Computed values

MgAgAs-type LuNiSb, holes in the valence band by HSE06 + spin-orbit coupling => thermopower at 900 K for a doping level of 1e+18 cm⁻³ 27 μV/K, thermopower at 900 K for a doping level of 1e+19 cm⁻³ 95 μV/K, thermopower at 900 K for a doping level of 1e+20 cm⁻³ 184 μV/K, thermopower at 900 K for a doping level of 1e+21 cm⁻³ 67 μV/K
F-43m ScNiBi(110) on Fd-3m Si(110) by r²SCAN+rVV10 with HSE06 band edges => hole barrier from ScNiBi into Si 0.594 eV, electron barrier from Si into ScNiBi -0.318 eV
ordered Ta$_{1.5}$Nb$_{0.5}$NiSi$_2$ (space group Cm) by DFT-LDA (remark: doubtful: it includes the strain energy of another functional's geometry) => formation energy from the elements -0.73 eV/atom
HgPbP$_{14}$ (space group Pnma) by r²SCAN with HSE06 band edges => n-type doping limit below the CBM 0.35 eV
CaCu$_2$Zn$_2$ (space group I4/mmm) by r²SCAN => unscreened Drude plasma energy 6.10 eV, minimum Drude plasma frequency over polarization directions 4.72 eV, lowest-energy plasmon 11.20 eV, negative of the ratio of the real to the imaginary part of the permittivity at 633 nm 2.2, opaque-surface solar absorptance α$_{sol}$ 18 %, daylight transmittance of a 10 nm film 40 %
Gd$_4$Zr$_3$O$_{12}$ (space group P$\bar{1}$), 1s core orbital of oxygen by HSE => core-level binding energy referenced to the VBM 526.10 eV
Ni$_3$Fe(PO$_4$)$_4$ (space group Pm) by r²SCAN+U => principal component of the electric field gradient at the iron site 5.51 ×10²¹ V/m², η of the EFG at Fe 0.91
Sc3ZnO (space group Cmcm) by r²SCAN => modulus of elasticity in shear 66.4 GPa, Young's modulus (Y) 164 GPa, Poisson's ratio ν 0.23, D$_{calc}$ 4.32 g/cc, bulk modulus under hydrostatic loading 101 GPa, A^U 0.13
CsAcOSe (space group R3m) by HSE => theoretical smallest valence-to-conduction band gap at the same k-point 2.675 eV
AcCoN3 (space group C2/m) by r²SCAN shifted to the HSE06 gap => theoretical energy difference ΔE (absorption onset minus band gap) 0.21 eV, optical absorption edge at 10 μm⁻¹ (direct transitions only) 1.92 eV, photovoltaic efficiency limit of a 0.5 μm film from direct optical transitions 23.1 %
AgIn3Bi (space group P21/m) by r²SCAN+rVV10 => theoretical band gap E$_g$ 0.00 eV
Ba$_6$HfO$_8$ (space group Fm$\bar{3}$m), under 4 GPa by r²SCAN => static dielectric constant κ 19.6
PtPb$_3$Bi (space group P4$_2$/mnm) by r²SCAN+rVV10 => worst-axis ρ$_{0λ}$ 28.6 ×10⁻¹⁶ Ω m²
FrK$_4$I$_5$ (space group Immm) by r²SCAN+rVV10 => n(K 3p) per atom summed over filled states 6.0, band center ε_3p − E$_{VBM}$ of occupied K states -12.37 eV, n(I 5p) per atom summed over filled states 5.7, band center ε_5p − E$_{VBM}$ of occupied I states -0.54 eV
Ta$_2$Co$_3$Au$_2$ (space group R$\bar{3}$m), (0001) facet, 13.3-Å-thick slab by DFT-LDA => electronic density of states near the Fermi level (within about 0.2 eV) 0.921 states/eV per atom, spin polarisation in the vicinity of the Fermi level -3.79 %, largest single-site spin moment (m$_{max}$) 0.335 μ_B
amorphous Si25Te50S25 by r²SCAN+rVV10 (remark: a learned potential made the glass; this method failed its lab check; its conductivities tend to be low) => AF thermal conductivity at 100 K 0.107 W/m-K, AF thermal conductivity at 150 K 0.112 W/m-K, AF thermal conductivity at 200 K 0.115 W/m-K, AF thermal conductivity at 250 K 0.117 W/m-K, AF thermal conductivity at 400 K 0.119 W/m-K, AF thermal conductivity at 500 K 0.120 W/m-K
CaMg$_{11}$Rh (space group C2/m) by r²SCAN => Ca-3d N(E$_F$) per eV per Ca atom 1.08, Rh-4d N(E$_F$) per eV per Rh atom 0.48
SnO(SO$_4$) (space group C2/c) by r²SCAN => α$_e$ 2.77, polaron binding energy E$_{pol}$ (electron) 166 meV, electron effective mass including polaronic renormalisation 1.1 m_0, mean LO phonon frequency ω$_{LO}$ 58 meV
Ca$_3$SnF$_2$ (space group Cmcm), under biaxial strain of +1.6% in the (001) plane by HSE => theoretical band gap E$_g$ 1.55 eV
V$_x$Mg$_{1-x}$B$_2$ (x = 0.25) (space group P6/mmm), disordered solid solution by r²SCAN => average volume per atom 9.0 Å^3/atom
VRh$_5$Zn$_4$ (space group P4/mmm) by r²SCAN => ⟨ε$_2$^inter⟩ (800–2500 nm) 37
half-Heusler ThNiSn, conduction electrons by HSE06 + spin-orbit coupling => thermopower at room temperature for a doping level of 1e+18 cm⁻³ -368 μV/K, thermopower at room temperature for a doping level of 1e+19 cm⁻³ -331 μV/K, thermopower at room temperature for a doping level of 1e+20 cm⁻³ -155 μV/K, thermopower at room temperature for a doping level of 1e+21 cm⁻³ -40 μV/K
C54-TiSi$_2$, -2.4% uniaxial deformation along [100] by AM05 => theoretical band gap E$_g$ 0.00 eV; vs observed: unstrained TiSi2 (Fddd): band gap = 0 eV (a metal, no gap)
Ca2Zn3Sn (space group Fmmm) by r²SCAN => mean atoms-in-molecules (AIM) charge on Ca 1.36 e, mean atoms-in-molecules (AIM) charge on Zn -0.53 e, mean atoms-in-molecules (AIM) charge on Sn -1.15 e
Mg2Zn2S3Te (space group Pmmm) by rev-vdW-DF2 => electronic density of states near the Fermi level (within about 0.2 eV) 0.102 states/eV per atom
BaAgAuGeSe$_4$ (space group C2) by r²SCAN+rVV10 shifted to the HSE06 gap => refractive index n along [010] at λ = 589 nm 2.86, index of refraction at 589 nm for light polarized 23° from the c-axis 3.16, refractive index at 589 nm for light polarized at 64° to a 3.20
Hf$_6$RuSn$_2$ (space group P$\bar{6}$2m) by r²SCAN => absorption cross section per particle volume (C$_{abs}$/V) for a small sphere immersed in water, 400 to 700 nm 14 μm²/μm³, absorption cross section per particle volume (C$_{abs}$/V) for a small sphere immersed in water, 700 to 1350 nm 5.3 μm²/μm³
LaNi$_2$SnSb (space group P4/nmm) by r²SCAN => interband ε$_2$ at 3 eV 11, interband ε$_2$ at 5 eV 7.3
L12 TiIr3 (space group Pm-3m), at 10 GPa by OFR2 => average volume per atom 13.8 Å^3/atom; vs observed: TiIr3 (Pm-3m) at ambient pressure: volume = 14.36 Å³/atom (diffraction)
YRu$_3$AlSb (space group P$\bar{6}$m2) by HSE => net spin moment 0.21 Bohr magnetons per atom
LaPd5InP2 (space group P4/mmm) by r²SCAN => L* (CIELAB colour) 79, colour parameter a* 3, colour coordinate b* 7, C* (CIELAB color) 8
BeAsBr (space group Cmcm) by HSE => theoretical minimum direct band gap 2.14 eV, theoretical electronic band gap E$_g$ with SOC included 2.12 eV